First-principles data

Crystal, Space group, System, observed, Functional, Remark, Formation energy [eV per atom]
InB4P4Sb, I-4, -, -, PET-OMAD-S (machine-learned potential), -, -0.09
BaPtCu, P-6m2, -, -, BLYP, -, -0.73
Ru4H3BC12O12, Cm, -, -, r²SCAN+rVV10, -, -0.61
Sn4ZnSe2Te3, R3m, -, -, AM05, doubtful: it includes the strain energy of another functional's geometry, -0.28
NbCd3, Pm-3m, -, -, PET-OMAD-S (machine-learned potential), -, 0.10
magnesium aluminum oxide spinel, -, -, "formation enthalpy = -3.404 eV/atom (298 K, NIST-JANAF thermochemical tables)", r2SCAN, -, -3.25
HfV3, P4/nmm, -, -, r²SCAN+D3(BJ), -, 0.09
KGeAs, P63mc, -, -, r²SCAN+rVV10, -, -0.40
MnCrN2, I-42d, -, -, r2SCAN, -, -0.63
MgZn5Se6, P3m1, -, -, PBEsol, -, -0.75
VPd2Ge, I4/mmm, -, -, OFR2, not the ground state; doubtful: it includes the strain energy of another functional's geometry, -0.30
Sc4PtInAlGa, R3m, -, -, r2SCAN, -, -0.73
FrPbBiCl6, P312, -, -, r²SCAN+rVV10, -, -1.52
Mg4Nb2O9, P3, -, "Mg4Nb2O9 (P-3c1): formation enthalpy = -4424 kJ/mol (powder, DSC heat of reaction of MgO with Nb2O5)", HSE06, -, -2.79
Os3O6Br4, Pmmm, -, -, r²SCAN+rVV10, -, -0.75
BeAg2PbTe3Se, P1, -, -, PET-OMAD-S (machine-learned potential), -, -0.12
InSbSe, Pm, -, -, r2SCAN, -, -0.45
BaV5O8, P4/m, -, -, r2SCAN, doubtful, -2.62
Ba8Y4Cu12O27, C2/m, -, -, r2SCAN, -, -2.07
CuPt2CoAl4, Cmmm, -, -, LAK, doubtful: it includes the strain energy of another functional's geometry, -0.62
CuAuAsP3, P-1, -, -, r²SCAN+rVV10, -, -0.06
Ti3Pt3Si2Ge, P-6, -, -, LDA, -, -0.96
BaSr2Bi2O6, I4/mmm, -, -, LDA, doubtful: it includes the strain energy of another functional's geometry, -2.30
ordered LaCd0.5Zn0.5PO, P-4m2, -, -, PBEsol, -, -1.87
ordered YSn0.5Ge0.5, C2/m, periodic 2/2 multilayer, -, PET-MAD-S 1.6 (machine-learned potential), -, -0.91
BaCaCuZn4Ge3, P-4m2, periodic 2/2 multilayer, -, HSE06, -, -0.33
ThSbTe, P4/nmm, -, -, r²SCAN+rVV10, -, -1.23
Tutton salt Tl2Cu(SO4)2·6H2O, -, -, -, r²SCAN+U, -, -1.24
Ca2Sn3O8, C2/m, -, -, r²SCAN-L, -, -2.28
MnFeB3, Cmcm, -, -, r2SCAN, -, -0.29
Ag2ScTe3, C2/m, -, -, r²SCAN+rVV10, -, -0.59
Li4Mg2CdNb2S9, C2/m, -, -, r2SCAN, -, -1.27